{"compound": "potassium gold(III) chloride", "space_group": "P21/c", "method": "r2SCAN+rVV10", "E_above_hull [meV atom⁻¹]": 0.0, "energy of cohesion [eV/atom]": 2.83, "density [g cm⁻³]": 3.88, "formation energy per atom including spin-orbit coupling [eV/atom]": -1.175, "experiment": "density = 3.75 g/cm³ (monoclinic), formation enthalpy = -609 kJ/mol (isoperibol solution calorimetry)"}
{"compound": "TmFe2B2", "space_group": "I4/mmm", "method": "r²SCAN", "Bader partial charge averaged over Tm sites [e]": 1.65, "Bader partial charge averaged over Fe sites [e]": 0.11, "Bader partial charge averaged over B sites [e]": -0.94}
{"compound": "Cd5MnO4(OH)7F2", "space_group": "P3m1", "method": "GW (G₀W₀@HSE06)", "theoretical VBM–CBM gap [eV]": 4.9}
{"compound": "Ru2HfGa", "space_group": "Fm-3m", "method": "r²SCAN", "reflection dip wavelength λ_dip [nm]": 450, "dip reflectance [%]": 33}
{"compound": "AgNiF6", "space_group": "R-3", "method": "r2SCAN+U shifted to the HSE06 gap", "refractive index at 589 nm (E ⊥ c)": 1.38, "refractive index for 589 nm light polarised parallel to the c-axis": 0.97}
{"compound": "ordered Sr0.4Ca0.6F2", "space_group": "R-3m", "system": "ion: Mn2+", "method": "a hybrid's calculation of manganese's light (HSE06 ΔSCF on r2SCAN+U's structure, scaled to measurement)", "photon energy of Mn(II) emission [eV]": 2.48}
{"compound": "LiCo2Ga", "space_group": "I4/mmm", "method": "r²SCAN", "remark": "the magnetic order is undecided", "magnetization M [Bohr magnetons per atom]": 0.7}
{"compound": "ordered Hg0.2Cd0.8S", "space_group": "R3m", "method": "r2SCAN+rVV10", "magnetization M [Bohr magnetons per atom]": 0.0}
{"compound": "Hf2Ni", "space_group": "I4/mcm", "system": "(301) surface plane, no spin", "method": "r²SCAN", "E_vac − EF [eV]": 3.8}
{"compound": "Y2ZnS4", "space_group": "Pnma", "system": "at 600 K", "method": "r²SCAN", "median phonon mean free path for heat conduction [nm]": 44, "median group speed of heat-conducting phonon modes [km s⁻¹]": 2.5, "median τ of heat-carrying phonons [ps]": 13}
{"compound": "In2Sb", "space_group": "P-3m1", "method": "r2SCAN+rVV10", "mean atomic volume [Å³ per atom]": 28}
{"compound": "SrYAgS3", "space_group": "Pnma", "method": "r2SCAN+SOC", "spin-orbit-induced spin splitting in the valence band [meV]": 0.00, "valence-band spin-splitting strength αv [eV Å]": 0.00, "conduction-band spin splitting [meV]": 0.00, "spin-splitting coefficient α for conduction electrons [eV Å]": 0.00}
{"compound": "TiMnRuSn", "space_group": "I-4m2", "method": "r²SCAN", "principal EFG component Vzz at the Ti site [×10²¹ V/m²]": 0.30, "quadrupole asymmetry parameter for titanium": 0.06, "absolute value of eQV_zz/h at the titanium nucleus [MHz]": 1.82, "highest nuclear quadrupole resonance frequency of titanium [MHz]": 0.390, "principal EFG component Vzz at the Mn site [×10²¹ V/m²]": -0.63, "quadrupole asymmetry parameter for manganese": 0.00}
{"compound": "Mn2GaCr3S8", "space_group": "R-3m", "system": "at 300 K", "method": "r²SCAN", "cutoff frequency for 50% of the phonon heat transport in 100 nm grains [cm^-1]": 72, "cutoff frequency for 90% of the phonon heat transport in 100 nm grains [cm^-1]": 200}
{"compound": "PtCu2", "space_group": "Fm-3m", "system": "on the lattice of PtAl2", "method": "HSE06", "theoretical VBM–CBM gap [eV]": 0.0}
{"compound": "tetragonal CsAuCl3(001)/α-B6O(01-12) interface", "method": "r2SCAN+rVV10 with HSE06 band edges", "band offset VBM(CsAuCl3) − VBM(B6O) [eV]": 0.44, "band offset CBM(CsAuCl3) − CBM(B6O) [eV]": -1.53}